Calculations on GdNiAl₂ [Cmcm, orthorhombic] with r2SCAN meta-GGA yield a Ni quadrupolar coupling constant C_Q (absolute value) of 9.47 MHz, a highest Ni NQR frequency of 5.43 MHz, a zz component of the Al electric-field-gradient tensor in its principal axis system of 2.15 ×10²¹ V/m², an EFG asymmetry parameter η at the Al site of 0.16, an Al quadrupolar coupling constant C_Q (absolute value) of 7.64 MHz and a highest Al NQR frequency of 2.28 MHz. Calculations on Gd₃CuO₆(110) surface [P1̄, triclinic] (8.8 Å film) with HSE06 hybrid DFT (remark: doubtful: the cells may differ in a second way, such as a distortion that only some of them made, so their differences needn't come from the stated change) yield an E_vac − E_CBM of 4.7 eV. Calculations on Zr4Ni2N [Fd-3m] with r2SCAN meta-GGA yield a per-axis rms displacement of Zr atoms from equilibrium at 0 K of 0.037 Å, a per-axis rms displacement of Ni atoms from equilibrium at 0 K of 0.051 Å and a per-axis rms displacement of N atoms from equilibrium at 0 K of 0.052 Å. Calculations on BaYAuTeSe₂ [Cmcm, orthorhombic] with r2SCAN+SOC (remark: The undoped crystal's own electrons and holes change the coefficient by 10 μV/K or more up to 10¹⁸ per cm³ at 900 K, and the second set's often at heavier doping and lower temperature too. Those values hang on the gap, and on giving electrons and holes the same relaxation time. r2SCAN usually makes a gap too narrow. HSE06 gives these bands a gap of 1.43 eV) yield an intrinsic S at T = 600 K (DOS scattering model) of 425 μV/K and an intrinsic S at T = 900 K (DOS scattering model) of 236 μV/K. With r2SCAN+rVV10, we obtain for Bi₅O₇Br [Cmce, orthorhombic] an effective electron mass in the c direction of 0.64 mₑ, a conduction-band effective mass along a of 1.1 mₑ and an effective electron mass in the b direction of 1.6 mₑ. Calculations on ordered In₀.₃₇₅Al₀.₆₂₅P₀.₁₂₅As₀.₈₇₅ [R3m, rhombohedral] with DFT (PBEsol) yield a theoretical band gap of 0.6 eV. Calculations on a random alloy of Hf0.63Zr0.37Se2 [P-3m1] with r2SCAN+rVV10 yield a mixing enthalpy ΔH_mix of 0.4 meV/atom, a mixing enthalpy interaction parameter of 0.005 eV per shared site, a crystal density of 6.64 g/cm3 and a departure of the cell volume from Vegard's law (positive if larger) of 0.0 %. Calculations on amorphous silicon lithium oxide (Li/(Si+Li) = 0.05) with r2SCAN with HSE06's shift (remark: a learned potential made the glass) yield a theoretical Tauc optical gap of 7.723 eV and a refractive index at 633 nm of 1.474. With r2SCAN+rVV10, we obtain for Ag2HgSeI2 [Cmc21] a cell volume per atom of 32 Å³ per atom. With r2SCAN meta-GGA, we obtain for Hf2ZnSb3 [P-4m2] an optical dielectric constant (real part, 633 nm) of 3.9 and an imaginary part of the relative permittivity at 633 nm of 17. Calculations on a Te-site vacancy (V_Te) in HgCd₂Te₃ [Cmc2₁, orthorhombic] (site 4a at 0 0.17 0.37) with r2SCAN+rVV10 with HSE06 band edges yield a (+2/0) charge transition level above the VBM of 0.33 eV, a (+2/0) charge transition level below the CBM of 0.73 eV, a (0/-2) charge transition level above the VBM of 0.97 eV and a (0/-2) charge transition level below the CBM of 0.10 eV. With r2SCANh, we obtain for Ga₂Te₅ [Cmc2₁, orthorhombic] (-0.8% uniaxial strain along [100]) a theoretical minimum direct band gap of 1.484 eV. Experimentally, Ga2Te5 (I4/m) has a smallest direct gap of 1.36 eV (film, optical absorption corrected for scattering). With DFT-LDA, we obtain for a neutral Te-site vacancy (V_Te) in FrRb₃Te₂ [P4̄m2, tetragonal] (24-atom cell) a theoretical largest gap near E_F of 1.003 eV and a theoretical ε(lowest unoccupied) − ε(highest occupied) of 0.279 eV. Calculations on cubic Ca₃SnO (100) on hexagonal BaNiO₃ (112̄0) with r2SCAN+rVV10 with HSE06 band edges yield a valence band offset of Ca₃SnO with respect to BaNiO₃ of 3.25 eV and a conduction band offset of Ca₃SnO with respect to BaNiO₃ of 0.295 eV. Calculations on ZnMnSnF₆ [P3̄1c, trigonal] with r2SCAN+SOC yield a spin magnetisation of 0.45 T. With HSE06 hybrid DFT, we obtain for MnVSiO₅ [Cc, monoclinic] a formation energy of -2.5 eV/atom. Calculations on Ba₁₁Ta₆S₂₆ [P1, triclinic] with r2SCAN+rVV10 yield a hole effective mass at 26° from the a axis of 0.76 mₑ and an effective mass of holes at an angle of 3° to [110] of 1.1 mₑ. With r2SCAN+rVV10 with HSE06 band edges, we obtain for a bilayer with MoₓW₁₋ₓSe₂ (x = 0.75) on top of GaS a conduction band offset of Mo₀.₇₅W₀.₂₅Se₂ with respect to GaS of -0.234 eV. Calculations on Pd [I4/mmm] with r2SCAN meta-GGA yield a DOS at the Fermi level of 1.43 per eV per atom. Calculations on AlB2-type MoB₂ with SCAN yield a density of electronic states g(E) within roughly 0.4 eV on either side of the Fermi level of 0.475 states/eV per atom. Calculations on Ba3V2O7 [I4/mmm] with r2SCAN+U yield an incompressibility of 116 GPa. Calculations on Pb replacing Zr (Pb_Zr) in AlB2-type ZrB₂ (1 in 8) with DFT (PBEsol) yield a density of electronic states g(E) within roughly 0.4 eV on either side of the Fermi level of 0.153 states/eV per atom. Calculations on BaMg3Au [P21/m] with r2SCAN meta-GGA yield a width of the hyperbolic region of 0.00 eV and an avg. Im ε_inter for λ from 800 to 2500 nm of 45. Calculations on ordered In₀.₅Ga₀.₅Bi [I4̄2d, tetragonal] with PET-OMAD-S (machine-learned potential) yield an elastic modulus C44 of 20.68 GPa, a ν (Hill average) of 0.320, a longitudinal sound velocity v_l (polycrystalline) of 2.804 km s⁻¹, a transverse sound velocity v_t of the polycrystalline aggregate of 1.442 km s⁻¹ and a θ_D from elastic constants of 147.5 K. With r2SCAN meta-GGA, we obtain for SrCuSi2 [Pnma] a plasma frequency ω_p of 3.10 eV, a Fermi-surface rms average of v_F of 4.87 ×10⁵ m/s, a product of electrical resistivity ρ and carrier mean free path λ of 26.1 ×10⁻¹⁶ Ω m², a minimum plasma frequency of 2.04 eV, a largest principal value of ω_p of 4.38 eV and a resistivity scaling figure of merit ρλ for the best axis of 13.6 ×10⁻¹⁶ Ω m². Calculations on Ti₆GaC₄ [Cmcm, orthorhombic] with r2SCAN meta-GGA yield a zz component of the Ga electric-field-gradient tensor in its principal axis system of 4.42 ×10²¹ V/m², an EFG asymmetry parameter η at the Ga site of 0.03, a Ga quadrupolar coupling constant C_Q (absolute value) of 18.3 MHz and a highest Ga NQR frequency of 9.14 MHz. With PBEsol+D3(BJ), we obtain for C22H12S4 [P-1] a m_e* of 3.59 mₑ. With PET-OMat-S (machine-learned potential), we obtain for La2MnO2 [I4/mmm] (remark: not the ground state; doubtful: it relaxed to a cell whose proportions differ from the given one's by over 8%) an incompressibility of 33 GPa. With MACE-MPA-0+D3(BJ) (machine-learned potential), we obtain for neutral antisite S on the Se sublattice (S_Se) in ordered Cd₀.₂₅Zn₀.₇₅S₀.₇₅Se₀.₂₅ [Cm, monoclinic] (32-atom cell, from the pure elements) a formation enthalpy of -0.2 eV. Calculations on RbCmSe₂ [R3̄m, rhombohedral] with r2SCAN+rVV10 yield a formation energy of -1.9 eV/atom. Calculations on SmCoGa₅(101) surface [P4/mmm, tetragonal] (Sm-terminated, with Ga beneath) with r2SCAN meta-GGA yield a work function of 2.7 eV. Calculations on Na₂CdSnS₄ [C2, monoclinic] with rev-vdW-DF2 yield a theoretical band gap of 1.8 eV.